{"formula": "monoclinic ScZr₂Mn₉", "sg": "C2, No. 5", "xc": "r²SCAN", "electronic DOS at the Fermi energy [per eV per atom]": 0.64}
{"formula": "monoclinic Ba₃MgCd₂O₆", "sg": "C2, No. 5", "xc": "PBEsol", "mean electronic dielectric constant ε_∞": 4.229, "zero-frequency electronic refractive index (directional average)": 2.056}
{"formula": "orthorhombic Ti₃Mn", "sg": "Immm, No. 71", "xc": "r²SCAN", "shear modulus μ [GPa]": 74, "Young's modulus E [GPa]": 190}
{"formula": "monoclinic KAu(IO₃)₄", "sg": "C2, No. 5", "xc": "r²SCAN", "bulk modulus divided by modulus of rigidity": 1.46, "speed of sound (longitudinal) [km s⁻¹]": 2.78, "sound velocity v_T (shear mode) [km s⁻¹]": 1.66, "mean sound speed [km s⁻¹]": 1.84, "Debye temperature [K]": 216, "minimum lattice thermal conductivity [W/mK]": 0.53}
{"formula": "hexagonal ZrIrGa", "sg": "P6̄2m, No. 189", "xc": "r²SCAN", "n(Zr 4d) per atom summed over filled states": 2.9, "centroid of the occupied Zr 4d PDOS (E_F = 0) [eV]": -2.78, "n(Ir 5d) per atom summed over filled states": 8.0, "centroid of the occupied Ir 5d PDOS (E_F = 0) [eV]": -3.11, "n(Ga 4s) per atom summed over filled states": 1.1, "centroid of the occupied Ga 4s PDOS (E_F = 0) [eV]": -7.12}
{"formula": "triclinic Mg₈V₅O₁₆", "sg": "P1, No. 1", "xc": "r²SCAN+U", "stiffness coefficient c45 [GPa]": 2.0, "stiffness coefficient c46 [GPa]": 2.6, "stiffness coefficient c56 [GPa]": -20.8}
{"formula": "c-ZrO₂ (331) surface", "case": "top layer O, then Zr, from the bulk band edges", "xc": "HSE06", "surface electron affinity χ [eV]": 1.87, "experiment": "ZrO2 (phase not stated): surface electron affinity 2.4 eV"}
{"formula": "AsTe2", "sg": "C2", "xc": "r²SCAN+rVV10", "incompressibility [GPa]": 32}
{"formula": "orthorhombic Ba₆Mg₇H₂₆", "sg": "Immm, No. 71", "xc": "r²SCAN", "calculated band gap [eV]": 3.55}
{"formula": "tetragonal CsCuBr₃ (100) surface", "sg": "I4/mmm, No. 139", "case": "3.7 Å thick film", "xc": "LDA", "work function Φ [eV]": 5.81}
{"formula": "orthorhombic Ca₂Fe₂O₅", "sg": "Pnma, No. 62", "xc": "r²SCAN", "average volume per atom [Å³/atom]": 12.3, "experiment": "volume 12.40 Å³/atom (diffraction)"}
{"formula": "La2MnIr2", "sg": "Immm", "xc": "r²SCAN with spin–orbit coupling", "Mn orbital magnetic moment (spin quantization axis along c) [μ_B]": 0.028, "Ir orbital magnetic moment (spin quantization axis along c) [μ_B]": 0.003}
{"formula": "film of Mo₃Te₄(101̄1) [R3̄] on KCl(100) [Fm3̄m]", "xc": "r²SCAN+rVV10", "closest atomic contact across the interface [Å]": 2.66, "interfacial dipole [eV]": 1.04}
{"formula": "ScAu2Al2", "sg": "P4/nmm", "xc": "r²SCAN", "Fermi-level DOS including spin-orbit effects [per eV per atom]": 0.46}
{"formula": "rhombohedral Ti₃C₂", "sg": "R3̄m, No. 166", "xc": "PBEsol", "average volume per atom [Å³/atom]": 11.8}
{"formula": "triclinic Cd(N₂H₅)₂(SO₄)₂", "sg": "P1̄, No. 2", "xc": "r²SCAN+rVV10", "stiffness coefficient c44 [GPa]": 11.0, "stiffness coefficient c55 [GPa]": 15.9, "stiffness coefficient c66 [GPa]": 33.4, "stiffness coefficient c14 [GPa]": -1.2, "stiffness coefficient c15 [GPa]": 2.0, "stiffness coefficient c16 [GPa]": -4.9}
{"formula": "rhombohedral YZr₃Al₈", "sg": "R3m, No. 160", "xc": "r²SCAN", "Y 4d partial density of states at the Fermi level per eV per Y atom": 0.74, "Zr 4d partial density of states at the Fermi level per eV per Zr atom": 1.07, "Al 3p partial density of states at the Fermi level per eV per Al atom": 0.052}
{"formula": "Mn2Cu4InSn", "sg": "R-3m", "xc": "r²SCAN", "unsigned on-site spin magnetic moment (Mn, w/ SOC) [μ_B]": 3.95, "net spin moment μ_S from a spin-orbit calculation [μB per formula unit]": 8.02}
{"formula": "monoclinic Tm(SO₄)(OH)", "sg": "P2₁/c, No. 14", "xc": "r²SCAN shifted to the HSE06 gap", "static index of refraction (electronic only)": 1.70, "ε_∞": 2.89, "refractive index at a wavelength of 589 nm": 1.71, "zero-frequency electronic birefringence Δn(0)": 0.011, "birefringence (λ = 589 nm)": 0.012, "constringence": 77}
{"formula": "orthorhombic VCu₂", "sg": "Cmcm, No. 63", "xc": "r²SCAN", "density of electronic states g(E) within roughly 0.2 eV on either side of the Fermi level [states/eV per atom]": 0.683}
{"formula": "orthorhombic Sr₂RuO₅", "sg": "Pnma, No. 62", "xc": "HSE06", "ε_∞": 5.28, "refractive index n": 2.30, "optical birefringence": 0.064, "optical reflectivity at photon energies below E_g": 0.155, "electronic part of the polarisability (α_el) [Å³ per formula unit]": 14.9}
{"formula": "tetragonal Mn₂Ga₅", "sg": "P4/mbm, No. 127", "xc": "r²SCAN", "percentage change in lattice constant a for a volume change of 1%": 0.34, "% change in c per 1% change in cell volume": 0.33}
{"formula": "orthorhombic Mn₂Co₃Si", "sg": "Cmmm, No. 65", "xc": "r²SCAN", "density of electronic states g(E) within roughly 0.4 eV on either side of the Fermi level [states/eV per atom]": 0.569, "spin polarization around the Fermi energy [%]": 46.50, "polycrystalline shear modulus in the Voigt-Reuss-Hill approximation [GPa]": 123.5, "polycrystalline Young's modulus (Hill) [GPa]": 309.6, "largest local magnetic moment (spin contribution) [μ_B]": 3.362, "Hill-averaged Poisson ratio": 0.254}
{"formula": "Au(111)/MoSe₂ monolayer", "xc": "r²SCAN+rVV10", "W_ad (unrelaxed) [J m⁻²]": 0.672, "interfacial spacing [Å]": 2.85, "WF of the contact [eV]": 5.24, "vacuum level (VL) shift due to the added sheet [eV]": -0.685}
{"formula": "tetragonal MgTe", "sg": "P4₂/mnm, No. 136", "case": "+1% [100] uniaxial strain", "xc": "r²SCAN", "absorption edge at α = 10 μm⁻¹ [eV]": 3.887, "reflectance at 589 nm [%]": 16.85, "refractive index at a wavelength of 589 nm": 2.393, "589 nm extinction coefficient": 0.000, "refractive index at a wavelength of 193 nm": 1.788, "193 nm extinction coefficient": 2.231}
{"formula": "orthorhombic CdPaI₂F₆", "sg": "Cmmm, No. 65", "xc": "r²SCAN+rVV10", "imaginary part of the interband dielectric function at 3 eV": 0.14, "imaginary part of the interband dielectric function at 5 eV": 1.2}
{"formula": "trigonal SnV₂S₅Te", "sg": "P3m1, No. 156", "case": "+1.5% biaxial (0001) strain at constant perpendicular cell length", "xc": "r²SCAN+D3(BJ)", "magnetic moment per atom [Bohr magnetons per atom]": 0.22}
{"formula": "hexagonal InAlO₃", "sg": "P6₃/mmc, No. 194", "xc": "r²SCAN", "thermal-expansion term (dE_g/dT)_TE at 300 K [meV/K]": -0.13, "implicit (lattice dilation) part of the zero-point bandgap correction [meV]": -60, "lattice-expansion term of the band-gap renormalisation at 300 K [meV]": -77}
{"formula": "monoclinic VW₂Al₈", "sg": "C2/m, No. 12", "xc": "r²SCAN", "stiffness coefficient c44 [GPa]": 134, "stiffness coefficient c55 [GPa]": 106, "stiffness coefficient c66 [GPa]": 136, "stiffness coefficient c25 [GPa]": -11.5, "stiffness coefficient c35 [GPa]": -14.0}
{"formula": "Mg₀.₆Lu₀.₄O₁.₂/4H-SiC heterojunction", "xc": "dielectric-dependent PBE0", "remark": "a learned potential made the glass", "calculated insulator bandgap E_g [eV]": 5.548}
{"formula": "tetragonal In₄GeSb₂Te", "sg": "I4̄2m, No. 121", "case": "electron transport", "xc": "r²SCAN with spin–orbit coupling", "remark": "The undoped crystal's own electrons and holes change the coefficient by 10 μV/K or more up to 10¹⁸ per cm³ at 600 K and up to 10¹⁹ at 900 K, and the second set's often at heavier doping and lower temperature too. Those values hang on the gap, and on giving electrons and holes the same relaxation time. r2SCAN usually makes a gap too narrow. HSE06 gives these bands a gap of 0.22 eV", "Seebeck coefficient (1e+18 cm⁻³ doping, 900 K) [μV K⁻¹]": -82, "Seebeck coefficient (1e+19 cm⁻³ doping, 900 K) [μV K⁻¹]": -118}
{"formula": "zincospiroffite (Zn₂Te₃O₈)", "case": "(201) surface plane, top layer Te, then O, O, 2 O and Zn, from the bulk band edges", "xc": "HSE06", "surface ionization energy [eV]": 6.91}